Computed values

| Formula | Symmetry | Case | experiment | Theory | Result |
|---|---|---|---|---|---|
| wurtzite InSb | P63mc | - | InSb (F-43m): shear modulus = 22.1 GPa (isotropic average of measured elastic constants); InSb (zincblende, F-43m): Young's modulus = 61.9 GPa (isotropic polycrystal average) | r2SCAN | shear modulus 22 GPa; Young's modulus 57 GPa |
| Y2OSe2 | Ibam | - | - | r2SCAN | mean electron effective mass 0.41 electron masses |
| cubic InP (110)/rhombohedral BaTiO3 (11-20) heterojunction | - | - | - | r2SCAN+rVV10 with HSE06 band edges | valence offset (film less substrate) 3.14 eV; conduction offset (film less substrate) 0.86 eV |
| MnF3 | P4/m | - | - | r2SCAN+U | other spins edge below the valence band top 2.38 eV; other spins edge above the conduction band bottom 3.06 eV |
| P213 FeSi(110) on F-43m ZnS(110) | - | - | - | r2SCAN+rVV10 | work of separation 1.23 J/m²; shortest distance across 2.12 Å; interface dipole 0.378 eV |
| TaNiGe | Pnma, #62 | - | - | PBEsol | theoretical band gap 0.00 eV |
| trigonal CaMg2Sb2 (0001) with a tetragonal YSi2 (001) overlayer, lattice match 2 | - | - | - | r2SCAN+rVV10 | shortest distance across 2.64 Å; interface dipole 0.777 eV |
| Zr6O11 | Pmm2, #25 | - | - | r2SCAN | formation energy -3.56 eV per atom |
| TmMnGe | P-62m, #189 | - | - | r2SCAN | nearest neighbours (Mn–Ge) 2.63 Å; nearest neighbours (Tm–Ge) 2.89 Å |
| Co2Ru2NiAg | Amm2, #38 | - | - | PBEsol+DMFT | largest lasting moment of a d shell in the paramagnet 0.896 μB; largest instantaneous moment of a d shell 1.666 μB; mass enhancement of the quasiparticles 1.932 |
| ordered Hf0.5Ti1.5SiC3 | P3m1, #156 | ε_biax = -0.75% in the (0001) plane | - | LDA | volume 12.1 Å³ per atom |
| CuPdF4 | P21/c, #14 | - | - | r2SCAN + SOC | spin magnetisation 0.15 T |
| ordered CsGdSe1.5S0.5 | P3m1, #156 | - | - | r2SCAN+rVV10 | Curie Weiss temperature -11 K |
| In2GeTe4 | I-4, #82 | - | - | r2SCAN+rVV10 | mean electron effective mass 0.47 electron masses |
| SiS | Cmc21 | - | SiS (phase not stated): density = 1.853 g/cm³ (288 K) | r2SCAN+rVV10 | energy above hull 76 meV/atom; cohesive energy 4.44 eV/atom; density 2.26 g/cm³ |
| Ag2GeTeS2 | Cc, #9 | bands: hse06, direction: fastest, kelvin: 300, field: 100, length: 50 | - | ensemble Monte Carlo (on r2SCAN's valleys corrected by HSE06) | maximum drift velocity of electrons 1.46 10⁷ cm/s; field at which electrons reach 90% of their maximum velocity 16 kV/cm; field at the electrons' peak velocity 23 kV/cm; fall of the electrons' velocity between the field of its maximum and twice that field 32 %; drift velocity of electrons at 100 kV/cm 0.52 10⁷ cm/s; mean energy of electrons at 100 kV/cm 0.449 eV |
| EuFCl | P4/nmm, #129 | +1% [001] uniaxial strain | unstrained EuFCl (P4/nmm): a = 4.118, c = 6.972 Å | PBEsol | lattice constant a 3.996 Å; lattice constant c 6.973 Å; density 6.158 g/cm³; mean distance to the nearest neighbour 2.651 Å; shortest distance from Cl to its first shell of neighbours 3.008 Å; longest distance from Cl to its first shell of neighbours 3.459 Å |
| CaSc5 | Cm, #8 | - | - | r2SCAN | states at the Fermi level 0.75 per eV per atom |
| NiIr2S4 | Fd-3m, #227 | - | - | r2SCAN | states at the Fermi level per eV per atom of its element (Ni 3d) 1.10; states at the Fermi level per eV per atom of its element (Ir 5d) 0.41; states at the Fermi level per eV per atom of its element (S 3p) 0.24 |
| La2AlSi | P21/m, #11 | - | - | r2SCAN+D4 | formation energy -0.65 eV per atom |
| Ni3ZnSi2 | P1, #1 | - | - | r2SCAN | nearest neighbours (Ni–Si) 2.22 Å; nearest neighbours (Ni–Zn) 2.39 Å |
| BaAgSnTe3 | P21/m, #11 | - | - | r2SCAN+rVV10 | volume 32.7 Å³ per atom |
| ScAl5N6 | P-4m2, #115 | biaxially strained by +1.6% in the (110) plane, cell otherwise fixed | - | PBEsol | energy relative to the unstrained cell 6.925 meV/atom; mean in-plane stress, positive in tension 6.260 GPa |
| Y2ScInS6 | R3, #146 | - | - | r2SCAN | mean on site force constant (Y) 130 N/m; mean on site force constant (Sc) 120 N/m; mean on site force constant (In) 105 N/m; mean on site force constant (S) 107 N/m |